- Na$_{5}$Zr$_{2}$F$_{13}$ in C2/m, monoclinic: r2SCAN bulk modulus 51 GPa
- FeAsO3 in R-3: r2SCAN+U bulk modulus 35 GPa
- Pt$_{4}$Ag$_{7}$ in Cm, monoclinic: r2SCAN bulk modulus 150 GPa
- Hf(Se$_{2}$O$_{5}$)(SeO$_{4}$) in Cc, monoclinic: r2SCAN bulk modulus 49 GPa
- SrPt2InSb in P21/m: r2SCAN bulk modulus 96 GPa
- HfBi in P63/mmc: PET-OMAD-S (machine-learned potential) bulk modulus 88 GPa
- C15 YbPt$_{2}$: r2SCAN bulk modulus 163 GPa
- C$_{2}$H$_{4}$N$_{8}$O$_{2}$Rb$_{2}$ in P2$_{1}$/c, monoclinic: r2SCAN+rVV10 bulk modulus 27 GPa
- Ca5MgTe6 in C2/m: r2SCAN+rVV10 bulk modulus 43 GPa
- marshite (copper monoiodide), external pressure of 1 GPa: PET-OMAD-S (machine-learned potential) bulk modulus 54 GPa; vs experiment: CuI (F-43m): bulk modulus = 36.6 GPa (powder, high-pressure neutron diffraction)
- SrNi$_{4}$Sn$_{12}$ in Im$\bar{3}$, cubic: r2SCAN bulk modulus 75 GPa
- Co$_{2}$Ni$_{6}$Cu$_{2}$H$_{5}$ in P$\bar{3}$m1, trigonal: PBEsol bulk modulus 212 GPa
- Ti$_{6}$In$_{2}$Si in P$\bar{6}$2m, hexagonal: r2SCAN bulk modulus 105 GPa
- ordered Mg$_{3}$Ga$_{0.5}$Al$_{0.5}$ in P4/mmm, tetragonal: PBEsol bulk modulus 45 GPa
- strontium carbonate (SrCO$_{3}$) in P2$_{1}$/m, monoclinic: r2SCAN bulk modulus 63 GPa; vs experiment: SrCO3 (strontianite (aragonite type), Pnma): bulk modulus = 59 GPa (single crystal, 298 K, adiabatic, aggregate from single-crystal stiffnesses, Brillouin spectroscopy)
- NiGaS2 in P-4m2: r2SCAN bulk modulus 90 GPa
- La2SnSb in R-3m: r2SCAN+rVV10 bulk modulus 52 GPa
- Hf$_{5}$NbFe$_{4}$ in P4/mmm, tetragonal: r2SCAN bulk modulus 142 GPa
- CaB$_{2}$S$_{4}$ in R$\bar{3}$, rhombohedral: r2SCAN bulk modulus 31 GPa
- SrMgInGe2 in I-4m2: r2SCAN bulk modulus 51 GPa
- CuTaO$_{3}$ in P$\bar{1}$, triclinic: r2SCAN bulk modulus 59 GPa
- Ga$_{2}$AlTe$_{3}$ in C2/m, monoclinic: r2SCAN+rVV10 bulk modulus 23 GPa
- YScO2Te in P21/m: r2SCAN bulk modulus 91 GPa
- C$_{4}$H$_{8}$N$_{2}$O$_{3}$ in P2$_{1}$, monoclinic: r2SCAN+rVV10 bulk modulus 28 GPa